Computed values

orthorhombic Fe3Ni3Pt2 (Pmmm, #47) / r2SCAN, harmonic / upper bound over lower bound of the lowest forbidden phonon frequency range (DFT-r2SCAN, 1 if there is none) 1 / zero-point energy EZP from r2SCAN phonons 33.3 meV/atom / r²SCAN-calculated S_vib at 298 K 248.0 J/(mol K)
Ba3In2O6 (I4/mmm), element: O / r2SCAN, harmonic / upper bound over lower bound of the lowest forbidden phonon frequency range (DFT-r2SCAN, 1 if there is none) 1 / zero-point energy EZP from r2SCAN phonons 43.7 meV/atom / r²SCAN-calculated S_vib at 298 K 324 J/(mol K) / average vibrational frequency of O (r2SCAN) 322 cm⁻¹ / O-sublattice mean force constant at the r2SCAN level 124 N/m / one-dimensional root-mean-square displacement of oxygen at 0 K from r2SCAN 0.0678 Å
orthorhombic Ba35PtO36 (Amm2, #38) / r2SCAN, harmonic / upper bound over lower bound of the lowest forbidden phonon frequency range (DFT-r2SCAN, 1 if there is none) 1.03 / zero-point energy EZP from r2SCAN phonons 33.5 meV/atom / r²SCAN-calculated S_vib at 298 K 2426 J/(mol K)
cubic ordered Ge0.125Si0.875 (P-43m, #215) / r2SCAN, harmonic / upper bound over lower bound of the lowest forbidden phonon frequency range (DFT-r2SCAN, 1 if there is none) 1 / zero-point energy EZP from r2SCAN phonons 59.2 meV/atom / r²SCAN-calculated S_vib at 298 K 20.2 J/(mol K)
Ti4SiN3 (P63/mmc), element: Si / r2SCAN, harmonic / upper bound over lower bound of the lowest forbidden phonon frequency range (DFT-r2SCAN, 1 if there is none) 1.07 / zero-point energy EZP from r2SCAN phonons 68.2 meV/atom / r²SCAN-calculated S_vib at 298 K 134.4 J/(mol K) / average vibrational frequency of Si (r2SCAN) 239 cm⁻¹ / Si-sublattice mean force constant at the r2SCAN level 114 N/m / one-dimensional root-mean-square displacement of silicon at 0 K from r2SCAN 0.0559 Å
cubic Ca4TlPb3 (Im-3m, #229) / r2SCAN, harmonic / upper bound over lower bound of the lowest forbidden phonon frequency range (DFT-r2SCAN, 1 if there is none) 1.28 / zero-point energy EZP from r2SCAN phonons 17.7 meV/atom / r²SCAN-calculated S_vib at 298 K 392.8 J/(mol K)
monoclinic Na2Si2O5 (P21, #4) / r2SCAN, harmonic / upper bound over lower bound of the lowest forbidden phonon frequency range (DFT-r2SCAN, 1 if there is none) 1.2 / zero-point energy EZP from r2SCAN phonons 85.1 meV/atom / r²SCAN-calculated S_vib at 298 K 155.7 J/(mol K) [experiment: Na2Si2O5 (β, P21/c): standard entropy = 39.21 cal/(mol K) (298 K, form stable up to 951 K)]
Sc3Rh2Si3 (Cmcm) / r2SCAN, harmonic / upper bound over lower bound of the lowest forbidden phonon frequency range (DFT-r2SCAN, 1 if there is none) 1.11 / zero-point energy EZP from r2SCAN phonons 42.6 meV/atom / r²SCAN-calculated S_vib at 298 K 208.8 J/(mol K)
Li2Zn(CO3)2 (R-3) / r2SCAN+rVV10, harmonic / upper bound over lower bound of the lowest forbidden phonon frequency range (DFT-r2SCAN, 1 if there is none) 1.39 / zero-point energy EZP from r2SCAN phonons 102.8 meV/atom / r²SCAN-calculated S_vib at 298 K 170 J/(mol K)
rhombohedral Na2LiTaNb2O6 (R3m, #160) / r2SCAN, harmonic / upper bound over lower bound of the lowest forbidden phonon frequency range (DFT-r2SCAN, 1 if there is none) 1.08 / zero-point energy EZP from r2SCAN phonons 68.4 meV/atom / r²SCAN-calculated S_vib at 298 K 196 J/(mol K)
trigonal Sc3PtZn2 (P-3m1, #164), element: Pt / r2SCAN, harmonic / upper bound over lower bound of the lowest forbidden phonon frequency range (DFT-r2SCAN, 1 if there is none) 1.05 / zero-point energy EZP from r2SCAN phonons 28.0 meV/atom / r²SCAN-calculated S_vib at 298 K 221.4 J/(mol K) / average vibrational frequency of Pt (r2SCAN) 66 cm⁻¹ / Pt-sublattice mean force constant at the r2SCAN level 57 N/m / one-dimensional root-mean-square displacement of platinum at 0 K from r2SCAN 0.0384 Å
tetragonal BaLaPd4GeSi3 (P4/mmm, #123) / r2SCAN, harmonic / upper bound over lower bound of the lowest forbidden phonon frequency range (DFT-r2SCAN, 1 if there is none) 1.08 / zero-point energy EZP from r2SCAN phonons 28.5 meV/atom / r²SCAN-calculated S_vib at 298 K 376 J/(mol K)
Nb2BS MAX phase / r2SCAN, harmonic / upper bound over lower bound of the lowest forbidden phonon frequency range (DFT-r2SCAN, 1 if there is none) 1.05 / zero-point energy EZP from r2SCAN phonons 59.6 meV/atom / r²SCAN-calculated S_vib at 298 K 85.2 J/(mol K)
tetragonal YZr2N3 (I4/mmm, #139) / r2SCAN, harmonic / upper bound over lower bound of the lowest forbidden phonon frequency range (DFT-r2SCAN, 1 if there is none) 1.05 / zero-point energy EZP from r2SCAN phonons 59.1 meV/atom / r²SCAN-calculated S_vib at 298 K 120.0 J/(mol K)
Y3GaTe2 (C2/m) / r2SCAN, harmonic / upper bound over lower bound of the lowest forbidden phonon frequency range (DFT-r2SCAN, 1 if there is none) 1 / zero-point energy EZP from r2SCAN phonons 23.1 meV/atom / r²SCAN-calculated S_vib at 298 K 238.2 J/(mol K)
hexagonal ScCrC2 (P63/mmc, #194) / r2SCAN, harmonic / upper bound over lower bound of the lowest forbidden phonon frequency range (DFT-r2SCAN, 1 if there is none) 1.15 / zero-point energy EZP from r2SCAN phonons 77.8 meV/atom / r²SCAN-calculated S_vib at 298 K 60.4 J/(mol K)
monoclinic ScAsS (P21/m, #11) / r2SCAN, harmonic / upper bound over lower bound of the lowest forbidden phonon frequency range (DFT-r2SCAN, 1 if there is none) 1 / zero-point energy EZP from r2SCAN phonons 36.7 meV/atom / r²SCAN-calculated S_vib at 298 K 85.8 J/(mol K)
orthorhombic Ba3Ag4 (Immm, #71) / r2SCAN+rVV10, harmonic / upper bound over lower bound of the lowest forbidden phonon frequency range (DFT-r2SCAN, 1 if there is none) 1.13 / zero-point energy EZP from r2SCAN phonons 13.9 meV/atom / r²SCAN-calculated S_vib at 298 K 367.5 J/(mol K)
hexagonal YNbN2 (P63/mmc, #194) / r2SCAN, harmonic / upper bound over lower bound of the lowest forbidden phonon frequency range (DFT-r2SCAN, 1 if there is none) 1.53 / zero-point energy EZP from r2SCAN phonons 69.3 meV/atom / r²SCAN-calculated S_vib at 298 K 67.6 J/(mol K)
orthorhombic Ta3MoTc3 (Cmmm, #65) / r2SCAN, harmonic / upper bound over lower bound of the lowest forbidden phonon frequency range (DFT-r2SCAN, 1 if there is none) 1 / zero-point energy EZP from r2SCAN phonons 34.2 meV/atom / r²SCAN-calculated S_vib at 298 K 209.3 J/(mol K)
tetragonal ZrNb2N (P4/nmm, #129) / r2SCAN, harmonic / upper bound over lower bound of the lowest forbidden phonon frequency range (DFT-r2SCAN, 1 if there is none) 1.78 / zero-point energy EZP from r2SCAN phonons 46.0 meV/atom / r²SCAN-calculated S_vib at 298 K 104.4 J/(mol K)
cubic Y16Zn7SnS32 (P-43m, #215) / r2SCAN, harmonic / upper bound over lower bound of the lowest forbidden phonon frequency range (DFT-r2SCAN, 1 if there is none) 1 / zero-point energy EZP from r2SCAN phonons 35.6 meV/atom / r²SCAN-calculated S_vib at 298 K 1719 J/(mol K)
orthorhombic SnS (Pnma, #62) / r2SCAN+rVV10, harmonic / upper bound over lower bound of the lowest forbidden phonon frequency range (DFT-r2SCAN, 1 if there is none) 1.36 / zero-point energy EZP from r2SCAN phonons 27.8 meV/atom / r²SCAN-calculated S_vib at 298 K 76.4 J/(mol K) [experiment: standard entropy = 77 J/(mol K) (298.15 K, evaluated compilation)]
spinel ZnAl2Se4 / r2SCAN, harmonic / upper bound over lower bound of the lowest forbidden phonon frequency range (DFT-r2SCAN, 1 if there is none) 1.06 / zero-point energy EZP from r2SCAN phonons 34.7 meV/atom / r²SCAN-calculated S_vib at 298 K 218.4 J/(mol K)
rhombohedral Y3InO6 (R-3, #148) / r2SCAN, harmonic / upper bound over lower bound of the lowest forbidden phonon frequency range (DFT-r2SCAN, 1 if there is none) 1.02 / zero-point energy EZP from r2SCAN phonons 59.4 meV/atom / r²SCAN-calculated S_vib at 298 K 202 J/(mol K)
half-Heusler MgPtSb / r2SCAN, harmonic / upper bound over lower bound of the lowest forbidden phonon frequency range (DFT-r2SCAN, 1 if there is none) 1.07 / zero-point energy EZP from r2SCAN phonons 28.3 meV/atom / r²SCAN-calculated S_vib at 298 K 109.5 J/(mol K)
cubic V3Fe2SiN (Fd-3m, #227) / r2SCAN, harmonic / upper bound over lower bound of the lowest forbidden phonon frequency range (DFT-r2SCAN, 1 if there is none) 1.17 / zero-point energy EZP from r2SCAN phonons 56.0 meV/atom / r²SCAN-calculated S_vib at 298 K 142.8 J/(mol K) / volumetric heat capacity at 298 K in the harmonic approximation (r2SCAN) 3.14 MJ/(m³·K)
cubic HfNi3 (Pm-3m, #221), element: Ni / r2SCAN, harmonic / upper bound over lower bound of the lowest forbidden phonon frequency range (DFT-r2SCAN, 1 if there is none) 1 / zero-point energy EZP from r2SCAN phonons 33.5 meV/atom / r²SCAN-calculated S_vib at 298 K 122.8 J/(mol K) / average vibrational frequency of Ni (r2SCAN) 197 cm⁻¹ / Ni-sublattice mean force constant at the r2SCAN level 140 N/m / one-dimensional root-mean-square displacement of nickel at 0 K from r2SCAN 0.0398 Å
rhombohedral CoAlO3 (R3c, #161) / r2SCAN, harmonic / upper bound over lower bound of the lowest forbidden phonon frequency range (DFT-r2SCAN, 1 if there is none) 1.03 / zero-point energy EZP from r2SCAN phonons 90.9 meV/atom / r²SCAN-calculated S_vib at 298 K 53.5 J/(mol K)
monoclinic LiLu2AgMg8S12 (C2, #5), element: Ag / r2SCAN, harmonic / upper bound over lower bound of the lowest forbidden phonon frequency range (DFT-r2SCAN, 1 if there is none) 1.09 / zero-point energy EZP from r2SCAN phonons 38.6 meV/atom / r²SCAN-calculated S_vib at 298 K 682 J/(mol K) / average vibrational frequency of Ag (r2SCAN) 62 cm⁻¹ / Ag-sublattice mean force constant at the r2SCAN level 30 N/m / one-dimensional root-mean-square displacement of silver at 0 K from r2SCAN 0.052 Å
rhombohedral InS9 (R-3, #148) / r2SCAN, harmonic / upper bound over lower bound of the lowest forbidden phonon frequency range (DFT-r2SCAN, 1 if there is none) 1.09 / zero-point energy EZP from r2SCAN phonons 40.0 meV/atom / r²SCAN-calculated S_vib at 298 K 319 J/(mol K)
orthorhombic CsTlHg2S4 (I222, #23) / r2SCAN, harmonic / upper bound over lower bound of the lowest forbidden phonon frequency range (DFT-r2SCAN, 1 if there is none) 1.14 / zero-point energy EZP from r2SCAN phonons 26.8 meV/atom / r²SCAN-calculated S_vib at 298 K 351.2 J/(mol K)